Simulation summary

In the lab, Ti (P6/mmm) shows a linear thermal expansion coefficient of 8.36 10⁻⁶/K (polycrystal, 300 K, X-ray diffraction). In the lab, Ti (P63/mmc) shows a Grüneisen parameter of 1.09. According to r2SCAN, Ti in P6/mmm has an average linear thermal expansion coefficient at 300 K of 10.1 10⁻⁶/K, a mean CLTE, 300 K to 1000 K of 10.5 10⁻⁶/K, a direction-averaged linear thermal expansivity at 300 K from a full quasi-harmonic calculation of 10.5 10⁻⁶/K, an electronic contribution to the thermal expansion coefficient of -0.1 10⁻⁶/K, an average Gruneisen parameter at 300 K of 1.17 and a thermal pressure coefficient at 300 K of 2.7 MPa/K. According to r2SCAN, magnesium zinc fluoride (MgZn₂F₆) in P4₂/mnm (T = 300 K) has a lattice contribution to the thermal conductivity of 7.4 W m-1 K-1, a k_L (no isotope scattering) of 7.5 W m-1 K-1, a phonon thermal conductivity κ_ph in grains of size 100 nm of 5.6 W m-1 K-1, a thermal diffusivity α (lattice only) of 2.4 mm²/s, a volumetric specific heat at constant volume of 3.10 MJ/(m³ K) and a heat-capacity-weighted anharmonic linewidth (% of frequency) of 2.6. At the r2SCAN level, beryllium mercury zinc selenide (Be₂HgZnSe₄) in Cm (shear strain of +5.4% between the [100] and [010] directions) shows a lowest zone-centre optic mode frequency (negative when imaginary) of 28.99 1/cm, an orientationally averaged electronic relative permittivity ε_r,∞ of 6.874 and a directionally averaged long-wavelength refractive index of 2.622. According to r2SCAN, an intermetallic Cu₂HfGa(101̄3) slab in P6₃/mmc has a work function of 4.3 eV.